First-principles data

When L12 FePd3 is calculated with r2SCAN meta-GGA, the interband part of Im ε(ω) at a photon energy of 0.5 eV is 45, the interband part of Im ε(ω) at a photon energy of 0.75 eV is 37, the interband part of Im ε(ω) at a photon energy of 1 eV is 45, the interband part of Im ε(ω) at a photon energy of 1.25 eV is 45, the interband part of Im ε(ω) at a photon energy of 1.5 eV is 35 and the interband part of Im ε(ω) at a photon energy of 2 eV is 30.
When a statistically disordered mixed crystal of AgAl0.367In0.633O2 (R-3m) is calculated with r2SCAN meta-GGA, the formation energy per atom is -1.55 eV/atom.
When orthorhombic CeBeH5 (Imm2) is calculated with r2SCAN meta-GGA, the Ce 5d orbital occupancy per atom is 1.8, the occupied Ce 5d band centre relative to EF is -5.50 eV, the Ce 4f orbital occupancy per atom is 1.3, the occupied Ce 4f band centre relative to EF is -0.94 eV, the H 1s orbital occupancy per atom is 1.0 and the occupied H 1s band centre relative to EF is -5.39 eV.
When monoclinic PS2 (P2_1) is calculated with r²SCAN+rVV10 shifted to the HSE06 gap, the RI (long-wavelength limit) is 2.57, the high-frequency dielectric constant ε∞ is 6.62, the refractive index at 589 nm is 2.78, the optical anisotropy Δn in the long-wavelength limit is 0.105, the double refraction for 589 nm light is 0.120 and the lowest photon energy with direct absorption coefficient α_dir ≥ 1 μm⁻¹ is 2.46 eV.
We ran r²SCAN+rVV10 on SiC (110) [F-43m] deposited on tetragonal CuBSe2 (101) and found that its separation work is 1.65 J/m2, its shortest interatomic distance across the interface is 1.96 Å and its dipole-induced potential shift at the interface is 0.49 eV.
We ran r2SCAN meta-GGA on tetragonal Rh3In (I4/mmm) and found that its real part of the dielectric constant at a wavelength of 633 nm is -9.8 and its absorptive part ε2 of the complex permittivity for 633 nm light is 35.
We ran SOGGA on tetragonal Ti2Mn2Co2SnGe (P-4m2) and found that its E_mix (ref. TiMnCoGe and TiMnCoSn, both F-43m) is 17.92 meV/atom.
We ran vdW-DF-C09 on a sheet of ZnI2 and found that its valence band maximum below the vacuum level is 6.06 eV.
When NASICON-type lithium iron(III) phosphate is calculated with r²SCAN+U, the one-dimensional rms displacement of Li atoms at 298 K is 0.120 Å, the one-dimensional rms displacement of Fe atoms at 298 K is 0.070 Å, the one-dimensional rms displacement of P atoms at 298 K is 0.067 Å and the one-dimensional rms displacement of O atoms at 298 K is 0.093 Å.
When rhombohedral Sm2Co15Ga2 (R-3m) is calculated with r2SCAN meta-GGA, the average QTAIM charge of Sm is 1.50 e, the average QTAIM charge of Co is -0.22 e and the average QTAIM charge of Ga is 0.14 e.
When rhombohedral In3SnO6 (R-3) is calculated with r2SCAN meta-GGA, the thermal-conductivity-weighted median phonon mean free path at 300 K from r2SCAN BTE calculations is 52.7 nm, the Γ_4ph/Γ_total of heat-carrying phonons at 300 K (r2SCAN, BTE) is 5.4 % and the relative increase in r²SCAN κ_lat at T = 300 K on removing phonon-isotope scattering is 0.13 %.
We ran r2SCAN meta-GGA on Rb2SnSi3O9 (P63/m) and found that its atomic volume is 14.3 Å³/atom. In experiments on Rb2SnSi3O9 (P63/m), the volume is 13.97 Å³/atom (diffraction).
We ran HSE06 + spin-orbit coupling on hole carriers in monoclinic YSc5N6 (C2/m) and found that its Seebeck coefficient at 300 K and a carrier concentration of 1e+18 cm⁻³ is 481 μV K⁻¹, its Seebeck coefficient at 300 K and a carrier concentration of 1e+19 cm⁻³ is 289 μV K⁻¹, its Seebeck coefficient at 300 K and a carrier concentration of 1e+20 cm⁻³ is 126 μV K⁻¹ and its Seebeck coefficient at 300 K and a carrier concentration of 1e+21 cm⁻³ is 33 μV K⁻¹.
When α-Al (100) deposited on NaCl-type HgPo (100) is calculated with r²SCAN+rVV10, the separation work is 1.09 J/m2, the shortest interatomic distance across the interface is 2.71 Å and the contact potential difference is -0.486 eV.
We ran r2SCAN meta-GGA on UReB3 (P63/mmc) and found that its average QTAIM charge of U is 1.78 e, its average QTAIM charge of Re is 0.25 e and its average QTAIM charge of B is -0.68 e.
We ran r2SCAN meta-GGA on the (112) surface of Ca2Pd2Bi (Immm) and found that its specific surface energy is 0.70 J/m2.